DFT results

When NaLiSO4 (hexagonal, P31c) is measured, the density is 2.54 g/cm³. hybrid DFT (HSE06) predicts that lithium sodium sulfate (NaLiSO4) [No. 82] has a computed smallest direct gap of 7.87 eV and a theoretical density of 2.41 g/cm^3.
PBEsol, Reuss's bound at 300 K gives Li2LaPd2 [No. 139] a Reuss-averaged bulk modulus at room temperature (PBEsol) of 51 GPa.
When CsCu2Br3 (Cmcm) is measured, a = 9.871, b = 12.348, c = 5.813 Å (diffraction, on the paper's own axes). DFT (r2SCAN) gives CsCu2Br3 [No. 63] (ε_[010] = +0.5%, uniaxial) an a-axis lattice constant of 9.667 Å, a cell length b of 12.69 Å, a unit cell dimension c of 5.761 Å, a theoretical density of 4.697 g/cm^3, a mean distance to the closest neighbouring atom of 2.670 Å and a shortest center-to-vertex distance in the Cs coordination polyhedron of 3.672 Å.
r2SCAN+rVV10 predicts that RbAu [Pm-3m] has a shear elastic modulus of 10 GPa and a Young modulus of 26 GPa.
DFT-PBE predicts that Ti2AlC MAX phase [P63/mmc] (+3% biaxial strain in the (0001) plane, other dimensions held) has a density of electronic states g(E) within roughly 0.2 eV on either side of the Fermi level of 0.346 states/eV per atom, a strain energy of 26.46 meV per atom and an average in-plane normal stress (+ tensile, − compressive) of 9.565 GPa.
DFT-PBEsol predicts that ZrTi3N2 [No. 38] has a wavenumber of the lowest-lying optical phonon at the Brillouin zone centre (negative if imaginary) of 73.10 1/cm, an electron-phonon coupling strength λ of 0.358 and an electron mean free path λ (300 K) of 5.287 nm.
DFT (r2SCAN) predicts that WGeSi [No. 107] has a bulk modulus of 210 GPa.
DFT (LDA) predicts that β-brass (CuZn) [No. 221] (+1% (111) biaxial strain) has a density of electronic states g(E) within roughly 0.2 eV on either side of the Fermi level of 0.244 states/eV per atom and an avg. Fermi velocity v_F of 12.99 10⁵ m/s.
DFT (r2SCAN) predicts that In2GaN3 [No. 164] has a wavenumber of the lowest-lying optical phonon at the Brillouin zone centre (negative if imaginary) of 81.10 1/cm.
When MoF3 (R-3c) is measured, the density is 4.64 g/cm³ (VF3 type, rhombohedral, powder, directly observed density, not X-ray). DFT (r2SCAN) gives molybdenum trifluoride (MoF3) [No. 167] a theoretical density of 4.47 g/cm^3, an energy relative to the most stable decomposition products of -123 meV per atom and an atomization energy per atom of 4.66 eV atom⁻¹.
r2SCAN+rVV10 gives NaYSi2O4(OH)4 [No. 82] a theoretical density of 3.38 g/cm^3 and an atomization energy per atom of 5.33 eV atom⁻¹.
MACE-MPA-0+D3(BJ) (machine-learned potential) gives a freestanding sheet of antimony tritelluride (Sb2Te3) [No. 166] (layer number N = 1) an energy of cleavage of 0.51 J/m².
DFT (LDA) gives HfTaS3Se [No. 156] (ε_[1-100] = -0.75%, uniaxial) a density of electronic states g(E) within roughly 0.2 eV on either side of the Fermi level of 0.369 states/eV per atom.
r2SCAN+U predicts that Cs2NiPdCl6 [P-6m2] has a cell volume per atom of 26.4 Å^3/atom.
DFT (r2SCAN) predicts that ScCrN2 [No. 166] has a theoretical density of 5.21 g/cm^3, an energy relative to the most stable decomposition products of -22 meV per atom and an atomization energy per atom of 5.82 eV atom⁻¹.
DFT (r2SCAN) predicts that Rh4Pt4Sb [No. 139] has a bulk modulus of 253 GPa.
HSE06@PBE gives SnCdO2 [No. 99] (keeping the SnZnO2 lattice) a computed band-gap energy of 1.10 eV.
hybrid DFT (HSE06) predicts that CsK2PdF5 [No. 127] has a computed band-gap energy of 4.72 eV.
When KLiTe (P4/nmm) is measured, the volume is 30.12 Å³/atom (diffraction). r2SCAN+D3(BJ) predicts that KLiTe [No. 129] has a cell volume per atom of 29.1 Å^3/atom.
Measurements on VPO4 (Cmcm) find an ordered moment of 0.8 μB (for V, at 2 K, by neutron diffraction, on a powder). r2SCAN+U gives orthorhombic vanadium(III) phosphate [No. 63] a largest local moment of 1.52 Bohr magnetons, a saturation magnetic polarisation J_s of 0.00 T and an energy change from FM to the most stable non-FM ordering of -22 meV per magnetic atom.
DFT-PBEsol predicts that Ti2YN [No. 194] has a formation energy of -0.85 eV atom⁻¹.
DFT (r2SCAN) predicts that CaBeO2 [P3121] has a cell volume per atom of 10.5 Å^3/atom.
DFT-PBE predicts that Rh4CdSbAs2 [No. 123] has a cell volume per atom of 18.0 Å^3/atom.
r2SCAN+rVV10 gives In2Te3 [I-4] a net magnetization of 0.00 μB per atom.